According to HSE06, Gd2MoO2 (I4/mmm) (+1% [001] uniaxial strain) has a calculated E_g of 0.00 eV.
According to r2SCAN, Ni2CoAl (F-43m) has a calculated E_g of 0.00 eV.
According to HSE06, NaAg2InF8 (I422) has a calculated E_g of 3.15 eV.
At the HSE06 level, CuTaO3 (C2/m) shows a calculated E_g of 2.88 eV. In the lab, CuTaO3 (R-3c) shows a band gap of 2.23 eV (powder, diffuse reflectance).
At the r2SCAN level, Sr3(PO4)2 (Cmce) shows a calculated E_g of 5.35 eV.
At the r2SCAN level, BaRh2O6 (P-31m) shows a calculated E_g of 0.00 eV.
According to HSE06, YPd3Au9 (C2/m) has a calculated E_g of 0.00 eV.
According to HSE06, SnSiC (I-4m2) has a calculated E_g of 0.00 eV.
According to PBEsol+U, CoCu3C6N6 (P-31m) (in the unit cell of CoAg3C6N6) has a calculated E_g of 3.10 eV.
At the HSE06 level, Zr2CoNiSi2 (C2/m) (-1.5% [100] uniaxial strain) shows a calculated E_g of 0.00 eV.
According to r²SCANh, MgGaAlGeAs4 (I-4) has a calculated E_g of 1.91 eV.
According to vdW-DF-cx, Ti2Ge (P-62m) has a calculated E_g of 0.00 eV.
According to r2SCAN, CeIrGeH (P-6m2) has a calculated E_g of 0.00 eV.
According to HSE06, SrBe4ZrO7 (P63mc) has a calculated E_g of 6.54 eV.
According to HSE06, TlPHSe3 (C2/m) has a calculated E_g of 1.74 eV.
At the r2SCAN level, Hf8Zn (I4/mmm) (at 1 GPa) shows a calculated E_g of 0.00 eV.